DFT results

La<sub>6</sub>CuAuAl<sub>6</sub>Si<sub>4</sub> (P-62m), +1.5% biaxial strain in the (0001) plane / r²SCAN / lattice constant a 7.369 angstrom / c lattice constant 8.733 angstrom / density ρ 5.532 g/cc / average nearest-neighbor distance 2.867 angstrom / d<sub>min</sub>(Al–first shell) 2.704 angstrom / largest Al–ligand distance in the first coordination shell 2.939 angstrom
C<sub>6</sub>H<sub>14</sub>N<sub>4</sub>O<sub>4</sub>S<sub>2</sub> (P-1), at 1 GPa / HSE06+D3 / lattice constant a 5.709 angstrom / lattice parameter b 7.236 angstrom / c lattice constant 8.308 angstrom / density ρ 1.583 g/cc / average nearest-neighbor distance 1.145 angstrom / d<sub>min</sub>(O–first shell) 1.211 angstrom; vs experiment: C6H14N4O4S2 (P-1): a = 6.101, b = 7.645, c = 8.446 Å (single crystal, 300 K, single-crystal X-ray diffraction, on the paper's own axes)
RhNiSi<sub>2</sub> (P4mm), cobalt substituting for nickel (Co<sub>Ni</sub>), 12.5% Co / r²SCAN / lattice constant a 3.169 angstrom / c lattice constant 4.928 angstrom / mean distance between the dopant and its 10 nearest neighbours 2.554 angstrom / ΔV/V (per-atom volumes) -0.164 %
Fe<sub>2</sub>TiO<sub>4</sub> (iron orthotitanate) (Imma) / PBE+D3 (remark: D3 may have made this false) / lattice constant a 5.810 angstrom / lattice parameter b 5.993 angstrom / c lattice constant 8.506 angstrom
orthorhombic antimony sulfide / r2SCAN0 / lattice constant a 11.827 angstrom / lattice parameter b 3.809 angstrom / c lattice constant 11.542 angstrom; vs experiment: a = 11.282, b = 3.83, c = 11.225 Å (diffraction, on the paper's own axes)
CaAl2Si2O7(OH)2·H2O (Cmcm) / rVV10 / lattice constant a 5.884 angstrom / lattice parameter b 8.899 angstrom / c lattice constant 13.263 angstrom; vs experiment: a = 5.854, b = 8.797, c = 13.139 Å (diffraction, on the paper's own axes)
LuCo2Ge2 (Fmmm) / r²SCAN / lattice constant a 5.484 angstrom / lattice parameter b 5.485 angstrom / c lattice constant 9.985 angstrom / density ρ 9.687 g/cc / average nearest-neighbor distance 2.444 angstrom / average distance d<sub>avg</sub> from Lu to the 16 nearest atoms 3.089 angstrom
Cs<sub>2</sub>Te<sub>3</sub> (Cmc2<sub>1</sub>) / r²SCAN / lattice constant a 8.710 angstrom / lattice parameter b 12.34 angstrom / c lattice constant 8.753 angstrom / density ρ 4.577 g/cc / average nearest-neighbor distance 3.222 angstrom / minimum distance between any two atoms 2.797 angstrom
wurtzite magnesium selenide (P6<sub>3</sub>mc), +1.5% uniaxial strain along [1-100] / r²SCAN / lattice constant a 4.257 angstrom / c lattice constant 6.777 angstrom / density ρ 3.260 g/cc / average nearest-neighbor distance 2.574 angstrom / d<sub>min</sub>(Mg–first shell) 2.574 angstrom / largest Mg–ligand distance in the first coordination shell 2.580 angstrom; vs experiment: unstrained MgSe (hexagonal, P63mc): a = 4.145, c = 6.723 Å; unstrained MgSe (rock salt, Fm-3m): density 4.21 g/cm³
zeta′-Au<sub>5</sub>Sn, palladium substituting for tin (Pd<sub>Sn</sub>), 1 in 4 / r²SCAN / lattice constant a 5.077 angstrom / c lattice constant 14.57 angstrom / mean distance between the dopant and its 12 nearest neighbours 2.899 angstrom / ΔV/V (per-atom volumes) -1.689 %
zinc blende copper(I) fluoride / PBE+D3 / lattice constant a 4.824 angstrom
NiCo<sub>2</sub>Ge<sub>2</sub> (P-6m2), palladium substituting for nickel (Pd<sub>Ni</sub>), 1 in 6 / r²SCAN (remark: not the ground state) / lattice constant a 3.942 angstrom / c lattice constant 4.878 angstrom / mean distance between the dopant and its 11 nearest neighbours 2.554 angstrom / ΔV/V (per-atom volumes) 2.384 %
Ni<sub>2</sub>TeSe<sub>6</sub> (P-31m) / PBEsol / lattice constant a 6.481 angstrom / c lattice constant 4.868 angstrom / density ρ 6.740 g/cc / average nearest-neighbor distance 2.471 angstrom / average distance d<sub>avg</sub> from Se to the 2 nearest atoms 2.433 angstrom
InAl<sub>7</sub>As<sub>7</sub>P (Cm), at 4 GPa / r²SCAN / lattice constant a 13.17 angstrom / lattice parameter b 3.965 angstrom / c lattice constant 13.74 angstrom / density ρ 4.037 g/cc / average nearest-neighbor distance 2.407 angstrom / d<sub>min</sub>(Al–first shell) 2.348 angstrom
HfRuBr6 (P-31m) / r2SCAN+rVV10 (remark: doubtful: two programs disagree under rev-vdW-DF2) / lattice constant a 6.589 angstrom
Ga<sub>6</sub>AlN<sub>2</sub>As<sub>5</sub> (Cm), -1.2% uniaxial strain along [010] / HSE06 / lattice constant a 12.43 angstrom / lattice parameter b 3.753 angstrom / c lattice constant 11.31 angstrom / density ρ 5.359 g/cc / average nearest-neighbor distance 2.217 angstrom / d<sub>min</sub>(Ga–first shell) 2.009 angstrom
Cu<sub>2</sub>Ga<sub>2</sub>SeTe<sub>3</sub> (C2) / r²SCAN / lattice constant a 13.15 angstrom / lattice parameter b 5.934 angstrom / c lattice constant 5.924 angstrom
HfNi2Si2 (I4/mmm), -1% uniaxial strain along [001] / r²SCAN / lattice constant a 3.739 angstrom / c lattice constant 9.524 angstrom / density ρ 8.780 g/cc / average nearest-neighbor distance 2.369 angstrom / d<sub>min</sub>(Hf–first shell) 2.882 angstrom / largest Hf–ligand distance in the first coordination shell 3.027 angstrom
mitrofanovite Pt<sub>3</sub>Te<sub>4</sub> / r2SCAN+rVV10 / lattice constant a 3.997 angstrom / c lattice constant 35.96 angstrom / density ρ 10.97 g/cc / average nearest-neighbor distance 2.643 angstrom; vs experiment: a = 3.99, c = 35.4 Å (trigonal layered mitrofanovite, single crystal, hexagonal setting, synchrotron X-ray diffraction)
EuOBr (europium oxybromide) (P4/nmm) / rev-vdW-DF2 / lattice constant a 3.937 angstrom / c lattice constant 7.844 angstrom / density ρ 6.771 g/cc / average nearest-neighbor distance 2.597 angstrom / d<sub>min</sub>(Eu–first shell) 2.301 angstrom / largest Eu–ligand distance in the first coordination shell 2.301 angstrom; vs experiment: a = 3.908, c = 7.973 Å, density 6.67 g/cm³
monoclinic potassium lutetium tungstate / PBE / lattice constant a 10.862 angstrom / lattice parameter b 10.361 angstrom / c lattice constant 7.588 angstrom / β angle 131.27 degrees; vs experiment: a = 10.576, b = 10.214, c = 7.487 Å (single crystal, single-crystal X-ray diffraction, on the paper's own axes)
H4MnAs3NS6 (R3), +1.5% biaxial strain in the (0001) plane / HSE06 / lattice constant a 9.420 angstrom / c lattice constant 11.26 angstrom / density ρ 2.822 g/cc / average nearest-neighbor distance 1.846 angstrom / d<sub>min</sub>(As–first shell) 2.180 angstrom / largest As–ligand distance in the first coordination shell 2.323 angstrom; vs experiment: unstrained H4MnAs3NS6 (R3): a = 9.187, c = 10.854 Å (93 K, diffraction)
ZrPtS<sub>4</sub> (C2/m) / r2SCAN+D3(BJ) / lattice constant a 6.232 angstrom / lattice parameter b 3.600 angstrom / c lattice constant 11.02 angstrom / density ρ 5.567 g/cc / average nearest-neighbor distance 2.473 angstrom / average distance d<sub>avg</sub> from Zr to the 6 nearest atoms 2.548 angstrom
Co<sub>2</sub>PdGeSi<sub>2</sub> (P4/mmm), at 3 GPa / r²SCAN / lattice constant a 2.748 angstrom / c lattice constant 9.554 angstrom / density ρ 8.128 g/cc / average nearest-neighbor distance 2.434 angstrom / d<sub>min</sub>(Pd–first shell) 2.651 angstrom / largest Pd–ligand distance in the first coordination shell 3.130 angstrom
terbium iron garnet (Tb<sub>3</sub>Fe<sub>5</sub>O<sub>12</sub>) / r²SCAN / lattice constant a 12.375 angstrom; vs experiment: a = 12.436 Å (garnet, 298 K)
alpha-iron tetraphosphide (P2<sub>1</sub>/c) / BLYP / lattice constant a 4.726 angstrom / lattice parameter b 13.987 angstrom / c lattice constant 7.182 angstrom / β angle 101.61 degrees
ZrCoGa<sub>2</sub> (Cmcm) / r²SCAN / lattice constant a 4.015 angstrom / lattice parameter b 9.488 angstrom / c lattice constant 6.378 angstrom / density ρ 7.918 g/cc / average nearest-neighbor distance 2.485 angstrom / minimum distance between any two atoms 2.425 angstrom
Sn<sub>6</sub>SiO<sub>8</sub> (F-43m) / HSE06 / lattice constant a 10.37 angstrom / density ρ 5.165 g/cc / average nearest-neighbor distance 1.937 angstrom
hexagonal diamond silicon (P6<sub>3</sub>/mmc), +1.5% biaxial strain in the (0001) plane / r²SCAN / lattice constant a 3.887 angstrom / c lattice constant 6.309 angstrom / density ρ 2.260 g/cc / average nearest-neighbor distance 2.373 angstrom / d<sub>min</sub>(Si–first shell) 2.373 angstrom / largest Si–ligand distance in the first coordination shell 2.376 angstrom; vs experiment: unstrained Si (Fd-3m): density 2.33 g/cm³ (bulk); unstrained Si (Si(IV), hexagonal hP4, P63/mmc): a = 3.8, c = 6.28 Å (293 K, metastable phase)
Al<sub>5</sub>BN<sub>3</sub>As<sub>3</sub> (P3m1), carbon substituting for nitrogen (C<sub>N</sub>) (site 1 of 3), 1 in 12 / r²SCAN / lattice constant a 3.403 angstrom / c lattice constant 17.47 angstrom / mean distance between the dopant and its 4 nearest neighbours 1.984 angstrom / ΔV/V (per-atom volumes) -0.287 %
Ti<sub>2</sub>Sn<sub>2</sub>S<sub>5</sub>Se<sub>3</sub> (Cm) / r²SCAN / lattice constant a 12.63 angstrom / lattice parameter b 7.465 angstrom / c lattice constant 7.125 angstrom
MgSnO2 (Ama2), N substituting for O (next to 1 Mg and 3 Sn), 1 in 16 / HSE06 / lattice constant a 8.108 angstrom / lattice parameter b 7.408 angstrom / c lattice constant 9.308 angstrom / mean distance between the dopant and its 4 nearest neighbours 2.098 angstrom / ΔV/V (per-atom volumes) 0.548 %